Computed values

Co2Fe3Ti4 (P-3m1); DFT (r2SCAN); mean atomic volume 13.3 Å³/atom
NbTa2 (P4/nmm); DFT (r2SCAN); mean atomic volume 18.0 Å³/atom
Ba4Sb2O (P21/m); r2SCAN+rVV10; mean atomic volume 37.6 Å³/atom; vs expt.: Ba4Sb2O (I4/mmm): volume 33.55 Å³/atom (diffraction)
Cd2Zn3S4Se (Imm2); DFT (PBEsol); mean atomic volume 21.9 Å³/atom
IrCrSe (Cmcm); rVV10; mean atomic volume 18.4 Å³/atom
Zn2PdNiAs2 (P-4m2); DFT (r2SCAN); mean atomic volume 16.1 Å³/atom
PuSc2Cs3S6 (C2/m); r2SCAN+rVV10; mean atomic volume 27.0 Å³/atom
ZnNiAc (P-6m2); DFT (r2SCAN); mean atomic volume 22.7 Å³/atom
MgCs2Te2 (P42/mcm); r2SCAN+rVV10; mean atomic volume 43.8 Å³/atom
HfNi2O4 (P2/c); r2SCAN+U; mean atomic volume 10.6 Å³/atom
NiLiO2 (I41/a); hybrid DFT (HSE06); mean atomic volume 8.3 Å³/atom
Zn2Cd5Se2Te5 (R3m), uniaxial strain ∥ [0001]: +2.4%; SevenNet-0 (machine-learned potential); mean atomic volume 32.7 Å³/atom